Simulation summary

K2NpTa3O12 in R-3m, No. 166 was studied in r²SCAN, where its average atomic basin volume of potassium from Bader analysis equals 23.9 Å3, its average atomic basin volume of neptunium from Bader analysis equals 13.2 Å3, its average atomic basin volume of tantalum from Bader analysis equals 9.0 Å3 and its average atomic basin volume of oxygen from Bader analysis equals 16.2 Å3. Y2AlSiC in P21/m, No. 11 was studied in r²SCAN, where its average partial charge on yttrium by Bader partitioning equals 1.72 e, its average partial charge on aluminum by Bader partitioning equals 1.56 e, its average partial charge on silicon by Bader partitioning equals -2.44 e and its average partial charge on carbon by Bader partitioning equals -2.57 e. Within HSE06+SOC, Ag3PSe4 in Pmn21, No. 31 is found to have an intrinsic Seebeck coefficient at 900 K of -562 uV/K. Within r²SCAN+rVV10 with HSE06 band edges, cubic AlSb(111)B with a trigonal Ge2Sb2Te5(0001) overlayer is found to have a ΔEv (Ge2Sb2Te5 relative to AlSb) of -0.25 eV and a ΔEc (Ge2Sb2Te5 relative to AlSb) of -1.47 eV. Within PBEsol, Ga2AlAs3 in Cmc21, No. 36 is found to have a vL (polycrystal) of 5.114 km s⁻¹, a polycrystalline shear wave velocity of 2.928 km s⁻¹ and a Debye temperature derived from elastic moduli of 342.0 K. L12 TaCo3 in Pm-3m, No. 221 (-0.75% biaxial strain in the (001) plane) was studied in HSE06, where its softest optical mode frequency at q = 0 (negative if unstable) equals 178.9 cm-1. Within optB88-vdW, Re3Ge in I4/mmm, No. 139 (remark: doubtful: it includes the strain energy of another functional's geometry) is found to have a heat of formation of 0.48 eV atom⁻¹. Within PBEsol, IrRh (1 1 0) in Pmmn, No. 59 (6.6 Å film) is found to have a calculated electronic band gap of 0.00 eV. ordered GeS0.2Se0.4Te0.4 in R3m, No. 160 (+2% biaxial strain in the (0001) plane) was studied in PBEsol, where its atomic volume equals 23.5 Å^3/atom. Within HSE03+SOC, ordered Sc2Se1.5S0.5Te in C2, No. 5 is found to have an atomic volume of 26.5 Å^3/atom. Within r²SCAN+U, GaCrSnO6 in P42nm, No. 102 (at 300 K) is found to have a frequency below which phonons contribute 50% of κL of 87 cm-1 and a frequency below which phonons contribute 90% of κL of 230 cm-1. CaZn2 in P6/mmm, No. 191 was studied in r²SCAN, where its Re εr at 633 nm wavelength equals -14 and its dielectric loss factor ε″ at 633 nm wavelength equals 6.5. Within r²SCAN+rVV10, Cs2Ba2O3 in R-3m, No. 166 is found to have a G of 14 GPa and an E of 36 GPa. BaZn2Ge2 in I4/mmm was studied in r²SCAN, where its Vzz(Ba) equals 1.93 ×10²¹ V/m², its Ba-site field-gradient asymmetry parameter equals 0.00, its magnitude of the Ba quadrupole coupling constant equals 11.0 MHz, its Ba NQR frequency ν_NQR (highest line) equals 5.52 MHz, its Vzz(Zn) equals -2.28 ×10²¹ V/m² and its Zn-site field-gradient asymmetry parameter equals 0.00. BaRu3O12 in R3c, No. 161 was studied in HSE06, where its calculated electronic band gap equals 0.00 eV. CaLaCuTe2Se in Cmcm was studied in HSE06, where its calculated electronic band gap equals 1.19 eV. Co13Zn3 in Amm2 was studied in r²SCAN, where its magnetization equals 1.56 T and its spin polarisation at the Fermi level equals -64 %. Within r²SCAN with HSE06 band edges, germanium incorporated on the phosphorus sublattice (Ge_P) in MoFe2P12 in Pbcn, No. 60 (site 8d at 0.17 0.02 0.8) is found to have a (-1/0) thermodynamic transition level above the valence band edge of 0.04 eV and a (-1/0) thermodynamic transition level below the conduction band edge of 0.59 eV. Ag5(AsO4)F2 in Amm2, No. 38 was studied in r²SCAN+SOC (remark: The undoped crystal's own electrons and holes change the coefficient by 10 μV/K or more up to 10²⁰ per cm³ at 300 K, up to 10²⁰ at 600 K and up to 10²¹ at 900 K, and the second set's often at heavier doping and lower temperature too. Those values, of which some even have their sign reversed, hang on the gap, and on giving electrons and holes the same relaxation time. r2SCAN usually makes a gap too narrow. HSE06 gives these bands a gap of 1.15 eV), where its intrinsic a-axis conductivity normalised by the relaxation time τ at 300 K equals 1.1 ×10¹⁸ per Ω m s, its intrinsic a-axis conductivity normalised by the relaxation time τ at 600 K equals 4.4 ×10¹⁸ per Ω m s, its intrinsic a-axis conductivity normalised by the relaxation time τ at 900 K equals 8.6 ×10¹⁸ per Ω m s, its undoped electrical conductivity over relaxation time along the b axis at 300 K equals 0.57 ×10¹⁸ per Ω m s, its undoped electrical conductivity over relaxation time along the b axis at 600 K equals 2.3 ×10¹⁸ per Ω m s and its undoped electrical conductivity over relaxation time along the b axis at 900 K equals 4.6 ×10¹⁸ per Ω m s. PuBi in Fm-3m, No. 225 was studied in r²SCAN+rVV10, where its magnetic moment equals 0.00 Bohr magnetons per atom. luzonite (Cu3AsS4) was studied in r²SCANh, where its atomic volume equals 18.1 Å^3/atom. Experimentally, Cu3AsS4 (Pmn21) has a volume of 18.46 Å³/atom (diffraction). Electrons in Cu2CdSnSe2S2 in C2, No. 5 was studied in HSE06+SOC, where its peak relaxation-time-normalized power factor at 300 K equals 1.3 ×10¹⁰ W/(m K² s), its peak relaxation-time-normalized power factor at 600 K equals 3.6 ×10¹⁰ W/(m K² s) and its peak relaxation-time-normalized power factor at 900 K equals 7.5 ×10¹⁰ W/(m K² s). Within MACE-MPA-0 (machine-learned potential), neutral interstitial sulfur (S_i) in Ge6SSe3Te2 in P1, No. 1 (36-atom cell, from the pure elements) is found to have a formation energy of 0.99 eV. Platinum incorporated on the gold sublattice (Pt_Au) (5-fold site) in La2PdAu3Ge4 in P4mm, No. 99 (1 in 12) was studied in BEEF-vdW, where its N(E) within ~0.4 eV of EF equals 0.411 states/eV per atom.